First-principles data

Formula & Symmetry & System & Method & Mean atomic volume [Å³ per atom] & observed \\
\hline
Y4RhIn & C2/c & - & r²SCAN & 27.8 & - \\
VTaTe3 & C2/m, #12 & - & r²SCAN+rVV10 & 25.8 & - \\
C28H16N2 & C2/c, #15 & P = 3 GPa & r²SCAN+D4 & 8.7 & C28H16N2 (C2/c) at ambient pressure: volume 10.38 Å³/atom (190 K, diffraction) \\
HgAg2SiTeSe3 & Pmn2_1, #31 & - & r²SCANh+SOC & 26.9 & - \\
CaCd2ZnSe4 & R3m & - & SCAN+rVV10 & 28.3 & - \\
Ti5NiMg3N9 & C2/m, #12 & - & r²SCAN & 10.1 & - \\
Pt4Ni5 & I4/mmm, #139 & - & r²SCAN & 12.9 & - \\
Sn2ZnBeAs4 & I-4, #82 & - & r²SCAN & 23.7 & - \\
MoPO4 & Pnma & - & r²SCAN & 11.1 & - \\
Sn2Cu2Co & P-6m2, #187 & - & r²SCAN & 16.0 & - \\
Nb2LiKO6 & Amm2, #38 & - & GGA-PBEsol & 12.6 & - \\
Ni12Yb2P7 & P-6, #174 & - & r²SCAN & 12.1 & volume 12.36 Å³/atom (diffraction) \\
LaRuZnGa2 & P4/mmm & - & r²SCAN & 21.2 & - \\
Zr6BeCl12 & R-3, #148 & - & r²SCAN & 24.0 & - \\
Pt2FeK2O6 & C2/m, #12 & - & r²SCAN+U & 14.0 & - \\
NixRu1−xAl (x = 0.233) & Pm-3m, #221 & random-alloy phase & r²SCAN & 12.9 & - \\
Mg2Pt3Si5 & Cmc21 & - & r²SCAN & 15.7 & - \\
Ga3PtRh2Sc3 & P-62m, #189 & - & r²SCAN & 17.0 & - \\
Sn7In2 & P-31m, #162 & (0001) plane strained biaxially by +1% & PET-OMAD-S (machine-learned potential) & 26.4 & - \\
Al7CuLa2 & P4mm, #99 & - & r²SCAN & 20.3 & - \\
MoSnO4 & P2_13, #198 & - & r²SCAN & 16.4 & - \\
Bi3CaO7 & Pnma, #62 & - & r²SCAN+rVV10 & 15.1 & - \\
Kr & Im-3m & at 1 GPa & r²SCAN+rVV10 & 38.3 & - \\
C4H8N10O8 & P-1, #2 & P = 2 GPa & PET-OMat-S+D3(BJ) (machine-learned potential) & 9.0 & C4H8N10O8 (P-1) at ambient pressure: volume 9.79 Å³/atom (296 K, diffraction) \\
Zn2HgCdS4 & I-42m, #121 & - & r²SCAN & 22.5 & - \\
Al8Zr3Y & P3m1, #156 & - & GGA-PBEsol & 17.9 & - \\
scheelite-type CaMoO4 & I41/a & -2% biaxial strain in the (001) plane & r²SCAN & 12.6 & unstrained CaMoO4 (I41/a): volume 12.98 Å³/atom (diffraction) \\
Ba2Sr8In & C2/m & - & r²SCAN & 52.9 & - \\
TiTaFeCo & F-43m & - & GGA-PBEsol & 13.3 & - \\
Ba2AlNbO6 & Fm-3m & at 3 GPa & GGA-PBEsol & 12.3 & - \\
Ca2CmTaO6 & Pc, #7 & - & r²SCAN & 13.3 & - \\
BaZn6Al2 & P4/mmm & - & r²SCAN & 18.8 & - \\